DFT results

r²SCAN predicts that Hf6Al6N [Fd-3m] has a molar heat capacity at constant volume at 50 K of 68 J/(mol K), a molar heat capacity at constant volume at 100 K of 162 J/(mol K), a molar heat capacity at constant volume at 200 K of 256 J/(mol K), a molar heat capacity at constant volume at 298 K of 289 J/(mol K), a molar heat capacity at constant volume at 600 K of 315 J/(mol K) and a molar heat capacity at constant volume at 1000 K of 321 J/(mol K).

r²SCAN+rVV10 gives RbBi2Br7 [P-1, triclinic] a molar heat capacity at constant volume at 50 K of 160 J/(mol K), a molar heat capacity at constant volume at 100 K of 216 J/(mol K), a molar heat capacity at constant volume at 200 K of 240 J/(mol K), a molar heat capacity at constant volume at 298 K of 245 J/(mol K), a molar heat capacity at constant volume at 600 K of 248 J/(mol K) and a molar heat capacity at constant volume at 1000 K of 249 J/(mol K).

r²SCAN predicts that AgVAsO6 [C2/c] has a molar heat capacity at constant volume at 50 K of 24.3 J/(mol K), a molar heat capacity at constant volume at 100 K of 61.2 J/(mol K), a molar heat capacity at constant volume at 200 K of 124.2 J/(mol K), a molar heat capacity at constant volume at 298 K of 162.9 J/(mol K), a molar heat capacity at constant volume at 600 K of 205.2 J/(mol K) and a molar heat capacity at constant volume at 1000 K of 216.9 J/(mol K).

r²SCAN predicts that NaGe3P3 [Pmc21, orthorhombic] has a molar heat capacity at constant volume at 50 K of 40.6 J/(mol K), a molar heat capacity at constant volume at 100 K of 88.9 J/(mol K), a molar heat capacity at constant volume at 200 K of 138.6 J/(mol K), a molar heat capacity at constant volume at 298 K of 156.1 J/(mol K), a molar heat capacity at constant volume at 600 K of 169.4 J/(mol K) and a molar heat capacity at constant volume at 1000 K of 172.9 J/(mol K).

r²SCAN+rVV10 gives Bi2Sb2Te3Se3 [R3m, rhombohedral] a molar heat capacity at constant volume at 50 K of 140 J/(mol K), a molar heat capacity at constant volume at 100 K of 210 J/(mol K), a molar heat capacity at constant volume at 200 K of 238 J/(mol K), a molar heat capacity at constant volume at 298 K of 244 J/(mol K), a molar heat capacity at constant volume at 600 K of 248 J/(mol K) and a molar heat capacity at constant volume at 1000 K of 249 J/(mol K). Measurements on Bi2Sb2Te3Se3 (alloy, R-3m) find a heat capacity of 255 J/(mol K) (295 K, differential scanning calorimetry).

r²SCAN+U gives Sr4CoNbO8 [Cmmm, orthorhombic] a molar heat capacity at constant volume at 50 K of 46 J/(mol K), a molar heat capacity at constant volume at 100 K of 129 J/(mol K), a molar heat capacity at constant volume at 200 K of 232 J/(mol K), a molar heat capacity at constant volume at 298 K of 281 J/(mol K), a molar heat capacity at constant volume at 600 K of 328 J/(mol K) and a molar heat capacity at constant volume at 1000 K of 342 J/(mol K).

r²SCAN predicts that Y2CS [R-3m, rhombohedral] has a molar heat capacity at constant volume at 50 K of 14.4 J/(mol K), a molar heat capacity at constant volume at 100 K of 45.2 J/(mol K), a molar heat capacity at constant volume at 200 K of 76.4 J/(mol K), a molar heat capacity at constant volume at 298 K of 87.6 J/(mol K), a molar heat capacity at constant volume at 600 K of 96.4 J/(mol K) and a molar heat capacity at constant volume at 1000 K of 98.4 J/(mol K).

r²SCAN gives Ca6GaN5 [P63/mcm, hexagonal] a molar heat capacity at constant volume at 50 K of 37 J/(mol K), a molar heat capacity at constant volume at 100 K of 116 J/(mol K), a molar heat capacity at constant volume at 200 K of 211 J/(mol K), a molar heat capacity at constant volume at 298 K of 250 J/(mol K), a molar heat capacity at constant volume at 600 K of 284 J/(mol K) and a molar heat capacity at constant volume at 1000 K of 294 J/(mol K).

r²SCAN gives BaSbAsO6 [P312] a molar heat capacity at constant volume at 50 K of 30.6 J/(mol K), a molar heat capacity at constant volume at 100 K of 66.6 J/(mol K), a molar heat capacity at constant volume at 200 K of 126.0 J/(mol K), a molar heat capacity at constant volume at 298 K of 163.8 J/(mol K), a molar heat capacity at constant volume at 600 K of 205.2 J/(mol K) and a molar heat capacity at constant volume at 1000 K of 216.9 J/(mol K).

r²SCAN gives ErCoC2 [Amm2, orthorhombic] a molar heat capacity at constant volume at 50 K of 14.4 J/(mol K), a molar heat capacity at constant volume at 100 K of 34.4 J/(mol K), a molar heat capacity at constant volume at 200 K of 59.2 J/(mol K), a molar heat capacity at constant volume at 298 K of 73.2 J/(mol K), a molar heat capacity at constant volume at 600 K of 89.6 J/(mol K) and a molar heat capacity at constant volume at 1000 K of 95.6 J/(mol K).

r²SCAN+U gives Ba3CrNb2O9 [P-3m1, trigonal] a molar heat capacity at constant volume at 50 K of 48 J/(mol K), a molar heat capacity at constant volume at 100 K of 130 J/(mol K), a molar heat capacity at constant volume at 200 K of 249 J/(mol K), a molar heat capacity at constant volume at 298 K of 304 J/(mol K), a molar heat capacity at constant volume at 600 K of 354 J/(mol K) and a molar heat capacity at constant volume at 1000 K of 366 J/(mol K).

r²SCAN predicts that Li2RuF6 [P42/mnm] has a molar heat capacity at constant volume at 50 K of 25.2 J/(mol K), a molar heat capacity at constant volume at 100 K of 76.5 J/(mol K), a molar heat capacity at constant volume at 200 K of 147.6 J/(mol K), a molar heat capacity at constant volume at 298 K of 180.9 J/(mol K), a molar heat capacity at constant volume at 600 K of 211.5 J/(mol K) and a molar heat capacity at constant volume at 1000 K of 219.6 J/(mol K).

r²SCAN+rVV10 predicts that SrLaAgS3 [P21/m, monoclinic] has a molar heat capacity at constant volume at 50 K of 51.0 J/(mol K), a molar heat capacity at constant volume at 100 K of 98.4 J/(mol K), a molar heat capacity at constant volume at 200 K of 132.6 J/(mol K), a molar heat capacity at constant volume at 298 K of 141.6 J/(mol K), a molar heat capacity at constant volume at 600 K of 147.6 J/(mol K) and a molar heat capacity at constant volume at 1000 K of 148.8 J/(mol K).

r²SCAN+rVV10 gives Se2Cl2 [P21/c, monoclinic] a molar heat capacity at constant volume at 50 K of 48.0 J/(mol K), a molar heat capacity at constant volume at 100 K of 71.2 J/(mol K), a molar heat capacity at constant volume at 200 K of 88.8 J/(mol K), a molar heat capacity at constant volume at 298 K of 94.4 J/(mol K), a molar heat capacity at constant volume at 600 K of 98.4 J/(mol K) and a molar heat capacity at constant volume at 1000 K of 99.2 J/(mol K).

r²SCAN predicts that CuMg(SeO3)2 [C2/m, monoclinic] has a molar heat capacity at constant volume at 50 K of 33 J/(mol K), a molar heat capacity at constant volume at 100 K of 84 J/(mol K), a molar heat capacity at constant volume at 200 K of 151 J/(mol K), a molar heat capacity at constant volume at 298 K of 188 J/(mol K), a molar heat capacity at constant volume at 600 K of 229 J/(mol K) and a molar heat capacity at constant volume at 1000 K of 241 J/(mol K).

r²SCAN+U predicts that MnScO3 [P21/c] has a molar heat capacity at constant volume at 50 K of 9.5 J/(mol K), a molar heat capacity at constant volume at 100 K of 33.0 J/(mol K), a molar heat capacity at constant volume at 200 K of 73.5 J/(mol K), a molar heat capacity at constant volume at 298 K of 95.0 J/(mol K), a molar heat capacity at constant volume at 600 K of 116.0 J/(mol K) and a molar heat capacity at constant volume at 1000 K of 121.5 J/(mol K).